{"compound": "Sr₂Hf₃O₈", "space_group": "C2/m", "method": "an estimate of Ce³⁺'s light (PBEsol ΔSCF and a learned potential's force constants)", "estimated Stokes shift of Ce³⁺ [eV]": 0.45, "estimated width of each of Ce³⁺'s two emission bands at 300 K [meV]": 278}
{"compound": "Sr₂P₂Se₆", "space_group": "P2₁/c", "method": "an estimate of Ce³⁺'s light (PBEsol ΔSCF and a learned potential's force constants)", "estimated Stokes shift of Ce³⁺ [eV]": 0.54, "estimated width of each of Ce³⁺'s two emission bands at 300 K [meV]": 281}
{"compound": "cubic perovskite cesium calcium hydride", "method": "an estimate of Ce³⁺'s light (r2SCAN+U ΔSCF and a learned potential's force constants)", "estimated Stokes shift of Ce³⁺ [eV]": 0.25, "estimated width of each of Ce³⁺'s two emission bands at 300 K [meV]": 307}